Computed values

r2SCAN+U gives the (0001) surface of Ba3CoNb2O9 (space group P-3m1) (ending in half a plane of Co over BaO3) a magnetization integrated within the sphere around each topmost Co atom of 2.31 μB. r2SCAN with HSE06 band edges gives Li incorporated on the Ca sublattice in Ca6HfO8 (space group Fm-3m) (in the growth that favours it most) (remark: further charges may be stable) a formation energy ΔE_f with the Fermi level at the center of the bandgap of -0.02 eV. DFT-r2SCAN predicts that Sc3MnPt4 (space group P4/mmm) has a minimum manganese–platinum bond distance d_min of 2.75 Å and a minimum scandium–platinum bond distance d_min of 2.80 Å. r2SCAN+rVV10 gives NbBr4 (space group C2/m) (at 300 K) a phonon thermal conductivity in the a direction inside one 100 nm grain of 0.56 W/(m K), a lattice contribution to the thermal conductivity along b within one grain of size 100 nm of 3.6 W/(m K) and a κ_L along c in a single 100 nm grain of 0.56 W/(m K). DFT-r2SCAN gives RhCu8 (space group I4/mmm) a SC transition temperature (mu star = 0.10) of 0.00 K and a SC transition temperature (mu star = 0.16) of 0.00 K. r2SCAN+rVV10 gives C12H18N4O6U (space group P-1) an average net Bader charge per N atom of -1.32 e, an average net Bader charge per H atom of 0.09 e, an average net Bader charge per U atom of 3.03 e, an average net Bader charge per C atom of 0.63 e and an average net Bader charge per O atom of -1.14 e. DFT-r2SCAN predicts that CaLa4Mg5 (space group P4/mmm) has a plasma frequency ω_p of 2.70 eV, a r.m.s. Fermi speed of 3.38 ×10⁵ m/s, a resistivity–mean free path product (ρλ) of 25.8 ×10⁻¹⁶ Ω m², a minimum plasma frequency of 2.49 eV, a largest intraband plasma frequency of 2.79 eV and a resistivity–mean free path product along the best axis of 23.1 ×10⁻¹⁶ Ω m². r2SCAN+U gives NaTlWF6 (space group P-31c) a conduction-band effective mass of 49.00 m_e. r2SCAN+D4 gives Ta (space group Im-3m) a P-wave velocity of 4.20 km/s, a shear sound velocity of 2.01 km/s and a Debye temperature (Θ_D) of 256 K. In experiments on it, the longitudinal speed of sound is 4.16 km/s (polycrystal), the transverse speed of sound is 2036 m/s (293 K) and the Debye temperature is 228 K (Bloch-Grüneisen fit to resistivity). r2SCAN+rVV10 gives non-crystalline germanium-tellurium-selenium (19 at.% Ge, 69 at.% Te and 12 at.% Se) (remark: a learned potential made the glass) a dens. of 5.311 g/cm³, an E-modulus of 19.112 GPa, an average coordination number of 2.480, a mean bond distance of 2.665 Å and an energy of formation ΔE_f of 0.036 eV per atom. DFT-r2SCAN gives ScVRu (space group Cmcm) an average volume per atom of 15.8 Å3/atom. r2SCAN+U shifted to the HSE06 gap predicts that V4OF11 (space group P1) has a threshold energy for direct absorption of 1 per micrometer of 2.86 eV, a calculated blueshift of the absorption onset from the bandgap of 0.07 eV, a threshold energy for direct absorption of 10 per micrometer of 3.02 eV, a direct absorption coefficient at 589 nm of 0.00 per μm and an ideal solar cell efficiency for a 0.5 μm thick absorber with direct absorption only of 6.2 %. rev-vdW-DF2 gives RuRhInSn (space group F-43m) a wavenumber of the lowest-lying optical phonon at the Brillouin zone centre (negative if imaginary) of 144.4 cm^-1. r2SCAN+rVV10 predicts that Sb2S3 (space group R-3m) has a B_0 of 37 GPa. Measurements on Sb2S3 (Pnma) find a bulk modulus of 26.9 GPa (pressure-volume equation of state). DFT-r2SCAN gives Ba2In4GaSn3 (space group P-4m2) an E_form of -0.44 eV per atom. DFT-r2SCAN predicts that MnCo2AuN (space group P4/mmm) (on the lattice of MnCo2CuN) has a wavenumber of the lowest-lying optical phonon at the Brillouin zone centre (negative if imaginary) of 153.5 cm^-1. DFT-r2SCAN gives V7Si (space group I4/mmm) an electron-phonon interaction constant λ_el-ph of 1.27, a Σλ_ν/λ for the three lowest phonon branches (ν = 1–3) of 26 %, a superconducting transition temperature of 21 K, a T_c^aniso of 21 K, a McMillan superconducting critical temperature of 20 K and an Allen–Dynes T_c of 22 K. DFT-HSE06 predicts that TaRuZnNi (space group Pmmm) has a density of states N(E) averaged over approximately E_F ± 0.2 eV of 0.427 states/eV per atom and a ⟨v_F⟩ of 4.063 10⁵ m/s. DFT-r2SCAN predicts that K3NpO4(OH)2 (space group Pccn) has a B_0 of 36 GPa. r2SCAN+U gives SrLaVO4 (space group Cc) a formation energy relative to the convex hull of 0.0 meV/atom and a crystallographic density D_x of 5.96 g/cm³. DFT-r2SCAN gives YPdPt2Si2 (space group P-3m1) an E_form of -1.03 eV per atom. r2SCAN+rVV10 predicts that KZr2Se6 (space group Immm) has an absorption cross section per particle volume (C_abs/V) for a small sphere immersed in water, 400 to 700 nm of 16 μm²/μm³ and an absorption cross section per particle volume (C_abs/V) for a small sphere immersed in water, 700 to 1350 nm of 2.2 μm²/μm³. r2SCAN + spin-orbit coupling predicts that Cu2ZnGeSe4 (space group I-4) (remark: The undoped crystal's own electrons and holes change the coefficient by 10 μV/K or more up to 10¹⁹ per cm³ at 600 K and up to 10²⁰ at 900 K, and the second set's often at heavier doping and lower temperature too. Those values, of which some even have their sign reversed, hang on the gap, and on giving electrons and holes the same relaxation time. r2SCAN usually makes a gap too narrow. HSE06 gives these bands a gap of 0.99 eV) has a relaxation-time-normalized electrical conductivity of the undoped crystal parallel to the a axis at 300 K of 0.0044 ×10¹⁸ per Ω m s, a relaxation-time-normalized electrical conductivity of the undoped crystal parallel to the a axis at 600 K of 0.20 ×10¹⁸ per Ω m s, a relaxation-time-normalized electrical conductivity of the undoped crystal parallel to the a axis at 900 K of 0.95 ×10¹⁸ per Ω m s, a relaxation-time-normalized electrical conductivity of the undoped crystal parallel to the c axis at 300 K of 0.0052 ×10¹⁸ per Ω m s, a relaxation-time-normalized electrical conductivity of the undoped crystal parallel to the c axis at 600 K of 0.21 ×10¹⁸ per Ω m s and a relaxation-time-normalized electrical conductivity of the undoped crystal parallel to the c axis at 900 K of 0.92 ×10¹⁸ per Ω m s. r2SCAN+rVV10 gives Pd3V2O10 (space group P42/mnm) a crystallographic density D_x of 6.30 g/cm³, an E_hull (compound itself excluded from the hull) of 55 meV/atom, a cohesion energy of 4.85 eV per atom and a total DOS at the Fermi energy of 0.14 per eV per atom.